Formula & Space group & System & experiment & Method & Remark & Result \\
\hline
Ti$_3$O & P$\bar{3}$1m & - & - & DFT-r2SCAN & - & total magnetic moment per atom 0.00 μ_B/atom \\
NiPdO3 & R-3 & - & - & r²SCAN+rVV10 & - & largest atom-resolved magnetic moment 1.54 μ_B; saturation magnetic polarisation J$_s$ 0.00 T; E(lowest non-FM order) − E(FM) -15 meV per magnetic atom \\
Ti$_4$CrMn$_6$Fe & P$\bar{3}$m1 & double counting: fixed, kelvin: 600 & - & PBEsol+DMFT at 600 K with a fixed double counting & - & magnetic-ion character at the poorer band edge in DMFT, set to 0 if gapless or if a wide band determines the gap 0.0 % \\
Pb4Fe2O7 & C2/m & - & - & r²SCAN+U & - & calculated direct gap E$_g$^dir 2.14 eV \\
Rh$_2$CoGa & Fm$\bar{3}$m & transition: Curie & - & PBE linear response, Monte Carlo & - & Curie temperature from linear response 698 K \\
GaAlB$_2$N$_4$ & Cm & indium substituting for gallium (In$_\text{Ga}$), 1/4 substitution & - & DFT-r2SCAN & doubtful: it includes the strain energy of another functional's geometry & substitution energy 3.11 eV \\
KY$_2$NbO$_6$ & Pnnm & - & - & DFT-r2SCAN & - & volume 14.5 A^3/atom \\
Mn$_2$BeP$_2$ & Ibam & - & - & DFT-r2SCAN & - & formation energy -0.42 eV per atom \\
KNa2Cu3Sb2 & R-3m & temperature: 300, doping: 20 & - & DFT-r2SCAN & - & conductivity effective mass at an electron concentration of 10²⁰ cm⁻³ and 300 K 0.28 m_e; N$_v$*K* for electrons (n = 10²⁰ cm⁻³, T = 300 K) 6.6; best-axis power factor S²σ at optimal electron doping at 300 K for a relaxation time of 10 fs 22.4 μW/(cm K²); conductivity effective mass at a hole concentration of 10²⁰ cm⁻³ and 300 K 0.61 m_e; p-type Fermi surface complexity factor N$_v$*K* at 10²⁰ cm⁻³ and 300 K 1.9; maximum p-type power factor along the best axis at 300 K (τ = 10 fs) 8.2 μW/(cm K²) \\
cubic lead fluoride & - & external pressure of 5 GPa & PbF2 (Fm-3m) at ambient pressure: highest zone-centre phonon 257 cm⁻¹ (300 K, Raman scattering) & DFT-PBEsol & without LO-TO splitting & ω$_{max}$(Γ) 275 cm-1 \\
L12 YIn$_3$ & - & +1% biaxial strain in (001), no Poisson relaxation & unstrained YIn3 (Pm-3m): resistivity 8 μΩ cm (single crystal, 295 K, four-wire resistance) & DFT-PBEsol & - & wavenumber of the lowest-lying optical phonon at the Brillouin zone centre (negative if imaginary) 89.35 cm-1; basal-plane resistivity due to electron-phonon scattering at 300 K 13.81 μΩ cm; phonon-limited resistivity along the c axis at 300 K 12.93 μΩ cm; total EPC strength λ 0.483; electronic mean free path at T = 300 K 9.207 nm \\
TaCoGe & F$\bar{4}$3m & - & - & DFT-r2SCAN & - & volume 15.1 A^3/atom \\
PrCr$_2$B$_6$ & Immm & - & - & DFT-PBE & 4f moments left out & total magnetic moment per atom 0.00 μ_B/atom \\
face-centered cubic iridium & - & external pressure of 4 GPa & Ir (Fm-3m) at ambient pressure: longitudinal speed of sound 5.38 km/s (298 K); Ir (fcc, Fm-3m) at ambient pressure: transverse speed of sound 3050 m/s, Debye temperature 425 K (0 K) & PET-OMAD-S (machine-learned potential) & - & v$_L$ (polycrystal) 5.788 km/s; aggregate shear-wave velocity V$_S$ 3.429 km/s; Debye characteristic temperature from elastic data 470.4 K \\
BaYAuTe$_3$ & Cmcm & - & - & DFT-r2SCAN & - & theoretical density 6.89 g/cc; E$_{hull}$ (compound itself excluded from the hull) -4 meV atom⁻¹; crystal binding energy relative to isolated atoms 4.19 eV per atom \\
KTaN$_2$ & I$\bar{4}$2d & - & - & DFT-HSE06 & - & total magnetic moment per atom 0.00 μ_B/atom \\